Computed values

hybrid DFT (HSE06) run on RhZr₆Br₁₅ (Im-3m) finished: computed lowest direct bandgap = 1.57 eV, computed SOC-corrected band gap = 1.52 eV
hybrid DFT (HSE06) run on BaInPbH (P3m1) finished: computed lowest direct bandgap = 0.20 eV, computed SOC-corrected band gap = 0.00 eV
GW (G0W0@r2SCAN) run on angelellite (Fe4O3(AsO4)2) (P-1) finished: computed lowest direct bandgap = 2.65 eV, computed SOC-corrected band gap = 2.60 eV, quasi-particle pole strength at the valence band top = 0.69, quasiparticle weight at the conduction band minimum = 0.63
DFT (r2SCAN) run on RbOH (Cmc2₁) finished: computed lowest direct bandgap = 4.33 eV
hybrid DFT (HSE06) run on Ce₂HTe₂F (P-6m2) finished: computed lowest direct bandgap = 2.28 eV
DFT (r2SCAN) run on scheelite-type YVO₄ finished: computed lowest direct bandgap = 3.18 eV [expt.: YVO4 (I41/amd): optical gap 3.7 eV (powder, 295 K, inflection point of the photoluminescence excitation edge)]
hybrid DFT (HSE06) run on KCaBiCl₆ (P-31c) finished: computed lowest direct bandgap = 5.27 eV, crystal density = 2.76 g/cc, decomposition energy ΔEd (compound minus competing phases) = -12 meV atom⁻¹
r2SCAN+rVV10 run on C17H8Fe2O5 (P-1) finished: computed lowest direct bandgap = 2.02 eV
hybrid DFT (HSE06) run on ReP₄ (Pbca) finished: computed lowest direct bandgap = 1.49 eV, computed SOC-corrected band gap = 1.39 eV, computed direct gap Eg,dir with spin-orbit coupling included = 1.43 eV
r2SCAN+U run on MgVF₆ (C2) finished: computed lowest direct bandgap = 1.33 eV
hybrid DFT (HSE06) run on In₁₂P₁₀S₃ (Cmc2₁) finished: computed lowest direct bandgap = 1.65 eV
hybrid DFT (HSE06) run on KCo₂ScF₈ (C2/m) finished: computed lowest direct bandgap = 5.38 eV